1. BaLa2O4 (Pnma), element: Ba: r2SCAN, harmonic upper-to-lower edge frequency ratio of the lowest phonon band gap (r2SCAN, 1 if no gap) 1.1, vibrational zero-point energy at the r²SCAN level 41.6 meV per atom, lattice vibrational entropy (r2SCAN, T = 298 K) 203.7 J/(mol K), r2SCAN Ba-projected mean phonon frequency ⟨ω⟩ 97 cm⁻¹, mean force constant of Ba (r2SCAN) 92 N/m, one-dimensional root-mean-square displacement of barium at 0 K from r2SCAN 0.0386 Å
2. MoZn9 (R3m): a learned potential, quasi-harmonic to first order, at constant pressure, on a structure that the potential relaxed and DFT didn't constant-pressure heat capacity at 300 K from a machine-learning potential 249 J/(mol K)
3. MnNiAs (#129), element: Ni: PET-OMat, harmonic (on a structure that the potential relaxed and DFT didn't) upper-to-lower edge frequency ratio of the lowest phonon band gap (machine-learning potential, 1 if no gap) 1, E_ZP (ML potential) 31.1 meV per atom, vibrational entropy at 298 K from a machine-learning potential 99.0 J/(mol K), lattice specific heat C_v at 298 K (harmonic phonons, ML potential) 70.5 J/(mol K), average vibrational frequency of Ni from a machine-learning potential 178 cm⁻¹, MLIP-predicted per-axis RMS thermal displacement of Ni atoms at 298 K 0.087 Å
4. Ba2CuWO6 (#139): harmonic phonons (r2SCAN, with PBE+U's Born charges) upper-to-lower edge frequency ratio of the lowest phonon band gap (r2SCAN, 1 if no gap) 1.09, maximum phonon frequency (r2SCAN) 820 cm⁻¹, lowest zone-center optical phonon frequency from r2SCAN (imaginary modes shown as negative) 87 cm⁻¹, C_v (r2SCAN, harmonic, T = 298 K) 203 J/(mol K)
5. beryllium (Be) (#194): DFT (PBEsol) entropy at 298.15 K 8.775 J/(mol K) [observed: standard entropy 9.5 J/(mol K) (298.15 K, evaluated compilation)]
6. BaCdTlH (#129): PET-MAD, harmonic (on a structure that the potential relaxed and DFT didn't) upper-to-lower edge frequency ratio of the lowest phonon band gap (machine-learning potential, 1 if no gap) 4.6, E_ZP (ML potential) 40.0 meV per atom, vibrational entropy at 298 K from a machine-learning potential 168.0 J/(mol K), lattice specific heat C_v at 298 K (harmonic phonons, ML potential) 85.6 J/(mol K)
7. GaAlN2 (P4/mmm): PET-OMAD-S (machine-learned potential) frequency of the lowest Γ-point optical mode (negative values denote imaginary frequencies) 231.5 cm⁻¹, average linear thermal expansion coefficient at 300 K 9.736 ppm/°C, linear thermal expansivity normal to the c-axis at 300 K 9.014 ppm/°C, linear expansion coefficient α_∥c at 300 K 11.18 ppm/°C, macroscopic Grüneisen parameter at 300 K 1.951, C_p at 300 K 74.76 J/(mol K)
8. CsIn4As2 (I4/mmm), element: Cs: PBEsol, harmonic edge ratio ν_high/ν_low of the lowest-frequency vibrational band gap calculated with PBEsol (1 if no gap opens) 1, phonon zero-point energy (ZPE) with the PBEsol functional 18.1 meV per atom, PBEsol vibrational entropy S_vib at 298 K 360.5 J/(mol K), mean vibration frequency ⟨ω⟩ of cesium atoms with the PBEsol functional 25 cm⁻¹, mean force constant of Cs (PBEsol) 6 N/m
9. zirconium carbosulfide MAX phase (Zr2CS): PBEsol, quasi-harmonic to first order, at constant pressure molar heat capacity C_p at 300 K using the PBEsol functional 82.8 J/(mol K)
10. body-centered cubic niobium (Nb), under an applied pressure of 4 GPa: DFT (PBEsol) average linear thermal expansion coefficient at 300 K 6.693 ppm/°C, macroscopic Grüneisen parameter at 300 K 1.643, C_p at 300 K 24.95 J/(mol K), entropy at 298.15 K 34.69 J/(mol K) [observed: Nb (Im-3m) at ambient pressure: Grüneisen parameter 1.58, heat capacity 24.8 J/(mol K) (293 K); Nb (bcc, Im-3m) at ambient pressure: linear thermal expansion coefficient 7.1 10⁻⁶/K (291 to 373 K), standard entropy 36.5 J/(mol K) (298 K, uncertain)]
11. dinickel boride (Ni2B) (#140): PET-OMAD-S (machine-learned potential) frequency of the lowest Γ-point optical mode (negative values denote imaginary frequencies) 150.6 cm⁻¹, average linear thermal expansion coefficient at 300 K 10.11 ppm/°C, macroscopic Grüneisen parameter at 300 K 1.989, C_p at 300 K 63.00 J/(mol K), entropy at 298.15 K 62.28 J/(mol K) [observed: heat capacity 63.6 J/(mol K) (298 K), standard entropy 66.3 J/(mol K) (tetragonal, 298 K)]
12. Li4AgF5 (#12): r2SCAN, quasi-harmonic to first order, at constant pressure, with the electrons' part, if any r2SCAN-calculated heat capacity Cp at 300 K 219 J/(mol K)